1. cubic perovskite CsHgF3: r²SCAN (remark: without LO-TO splitting) top zone-centre optical mode 353 1/cm
2. BaLaSb2Te6 (P2_1/c, No. 14): HSE theoretical E_gap 0.42 eV
3. WC-type NbN (P-6m2), element: H: r²SCAN average binding energy of interstitial H -1.26 eV, volumetric strain ΔV/V_0 due to filling with H 16.2 %, number of H atoms inserted per formula unit 1
4. SrLaPdPt (Amm2): r²SCAN La 5d orbital occupancy per atom 2.1, lanthanum 5d band centre (filled states only, Fermi level at zero) -2.64 eV, La 4f orbital occupancy per atom 0.2, lanthanum 4f band centre (filled states only, Fermi level at zero) -2.47 eV, Pd 4d orbital occupancy per atom 9.5, palladium 4d band centre (filled states only, Fermi level at zero) -2.95 eV
5. Ti2VAlC2 (P3m1, No. 156): HSE electronic density of states near the Fermi level (within about 0.4 eV) 0.272 states/eV per atom
6. B1 sodium bromide: rVV10 aggregate shear modulus 13.0 GPa, polycrystalline Young's modulus E 33.1 GPa, effective isotropic Poisson ratio 0.268, elastic stiffness constant C11 50.1 GPa, elastic stiffness constant C12 10.6 GPa, elastic stiffness constant C13 10.6 GPa; vs experiment: shear modulus 11.6 GPa, Young's modulus 28 GPa (cubic, polycrystal, 293 K), Poisson's ratio 0.264 (isotropic average of measured elastic constants), C11 38.7 GPa (rock-salt, single crystal, 293 K), C12 9.7 GPa (rock-salt, single crystal, 293 K)
7. MgCrRh6 (P4/mmm): r²SCAN mean-field transition temperature T_MF 602 K
8. Tl2UPu2S6 (C2/m): r2SCAN+rVV10 Tl-site V_zz -6.08 ×10²¹ V/m², η of the EFG at Tl 0.10